Calculated properties

When RaBiO2I (space group Cmcm) is calculated with DFT-HSE06, the calculated VBM–CBM gap is 3.90 eV. We ran PET-OMAD-S+D3(BJ) (machine-learned potential) on ZnO (space group F-43m) (+2% biaxial strain in the (001) plane, other dimensions held) and found that its energy relative to the unstrained structure is 8.677 meV atom⁻¹ and its average in-plane stress (tensile positive) is 5.735 GPa. When ScAl3 (Pm-3m) at ambient pressure is measured, the shear modulus is 68 GPa and the Young's modulus is 166 GPa (295 K). When L12 ScAl3 (space group Pm-3m) (at 20 GPa) is calculated with DFT-PBEsol, the near-Fermi-level density of states (DOS, window half-width ≈ 0.2 eV) is 0.260 states/eV per atom, the Fermi-surface average of v$_{F}$ is 8.586 10⁵ m/s, the Hill-averaged shear modulus G$_{H}$ is 116.4 GPa, the Hill-averaged Young's modulus is 283.0 GPa, the c$_{11}$ is 299.1 GPa and the c$_{12}$ is 98.95 GPa. We ran EAM (force field) on L12 Pt$_{3}$Pd and found that its bulk modulus B$_{0}$ is 284 GPa. We ran r²SCAN+rVV10 on carbon incorporated on the phosphorus sublattice (C$_\text{P}$) (next to 6 Mn and 3 Ni) in hexagonal NiMnP (space group P$\bar{6}$2m, hexagonal) (1 out of 9) and found that its near-Fermi-level density of states (DOS, window half-width ≈ 0.4 eV) is 0.511 states/eV per atom, its degree of spin polarisation around E$_{F}$ is -23.74 %, its total spin moment per cell is 24.3 μB and its maximum atom-resolved spin moment is 2.707 μB. In experiments on BP (zinc blende, F-43m), the band gap is 1.97 eV (single crystal, 298 K, indirect, electroluminescence). We ran WC on wurtzite BP (space group P63mc) and found that its calculated VBM–CBM gap is 0.86 eV. In experiments on InAgO2 (R-3m), the optical gap is 2.1 eV (from a Tauc plot, at an unstated temperature, by diffuse reflectance, on a powder). We ran r²SCAN0 on 2H-InAgO$_{2}$ (space group P6$_{3}$/mmc, hexagonal) and found that its calculated VBM–CBM gap is 2.68 eV. When triclinic Mn$_{2}$NiLiF$_{7}$ (space group P$\bar{1}$, triclinic) is calculated with r²SCAN+U, the ρ$_{calc}$ is 4.02 g/cm3 and the energy relative to competing phases is 43 meV atom⁻¹. Experimentally, BN (hexagonal (layered), P63/mmc) has a smallest direct gap of 6.42 eV (film, 300 K, photocurrent excitation spectroscopy). When c-BN (biaxially strained by -3% in the (001) plane) is calculated with PBE+D3(BJ), the calculated min. direct gap is 8.831 eV. When NaErMgCl6 (space group Cc) is calculated with r²SCAN+rVV10, the ρ$_{calc}$ is 3.20 g/cm3. When wurtzite AlN (space group P63mc) (-2% biaxial strain in the (0001) plane) is calculated with DFT-PBEsol, the m$_{h}$* (harmonic average over directions) is 0.860 m0, the energy relative to the unstrained structure is 13.03 meV atom⁻¹ and the average in-plane stress (tensile positive) is -9.736 GPa. Experiment gives unstrained Cu2O (Pn-3m) a volume of 12.97 Å³/atom (diffraction). When cuprite (Cu$_{2}$O) (under uniaxial strain of +1.5% in the [001] direction) is calculated with rigid-ion Morse (force field), the V/N is 13.0 Å3/atom. We ran r²SCAN+rVV10 on hexagonal AlRbF$_{4}$ (space group P$\bar{6}$2m, hexagonal) and found that its calculated lowest direct bandgap is 8.18 eV. We ran r²SCAN+D4 on HgSe (space group Cmcm) and found that its magnetic moment is 0.00 Bohr magnetons per atom. We ran r²SCAN+D3(BJ) on monoclinic Ru$_{3}$TiO$_{8}$ (space group P2/m, monoclinic) and found that its near-Fermi-level density of states (DOS, window half-width ≈ 0.4 eV) is 0.531 states/eV per atom. We ran PET-OMAD-S (machine-learned potential) on orthorhombic InI (space group Cmcm, orthorhombic) and found that its Hill-averaged shear modulus G$_{H}$ is 9.83 GPa, its Hill-averaged Young's modulus is 25.07 GPa, its Poisson's ratio from the Hill-averaged bulk and shear moduli is 0.276, its polycrystalline P-wave velocity is 2.336 km/s, its transverse elastic wave velocity in the polycrystal is 1.300 km/s and its Θ$_{D}$ (elastic) is 132.4 K. When tetragonal TlAgSe$_{2}$ (space group I$\bar{4}$2d, tetragonal) is calculated with PET-OMAD-S (machine-learned potential), the min. optical phonon freq. at Γ (imag. as negative) is 32.53 1/cm. When AlTi (phase not stated) is measured, the band gap is 0 eV (metallic, no gap). We ran DFT-r2SCAN on trigonal AlTi (space group P$\bar{3}$m1, trigonal) and found that its calculated VBM–CBM gap is 0.00 eV. We ran DFT-PBE on rhombohedral TlGeCl$_{3}$ (space group R$\bar{3}$, rhombohedral) and found that its magnetic moment is 0.00 Bohr magnetons per atom. When rhombohedral CrAl$_{2}$CoO$_{6}$ (space group R3, rhombohedral) is calculated with DFT-PBE, the V/N is 9.1 Å3/atom. Experiment gives CaMg2N2 (P-3m1) a band gap of 3.2 eV (trigonal P-3m1, powder, 300 K, diffuse reflectance). We ran r²SCANh on CaMg2N2 (space group P-3m1) and found that its calculated VBM–CBM gap is 3.42 eV. When BiSI (Pnma) is measured, the smallest direct gap is 1.63 eV (room-temperature photoluminescence peak) and the density is 6.87 g/cm³ (298 K, X-ray). When orthorhombic BiSI (space group Pnma, orthorhombic) is calculated with HSE06+D3, the calculated lowest direct bandgap is 2.45 eV, the ρ$_{calc}$ is 7.11 g/cm3 and the energy relative to competing phases is -30 meV atom⁻¹. We ran r²SCAN+rVV10 fit to orders, mean field on tetragonal MnLu$_{2}$O$_{2}$I$_{4}$ (space group P$\bar{4}$m2, tetragonal) (transition: Néel) and found that its MFA antiferromagnetic transition temperature T_N by energy-mapping analysis is 371 K. We ran r²SCAN+U on triclinic CoNiLa$_{2}$O$_{6}$ (space group P$\bar{1}$, triclinic) and found that its largest atom-resolved magnetic moment is 2.77 μB and its magnetisation μ$_{0M}$ is 0.50 T.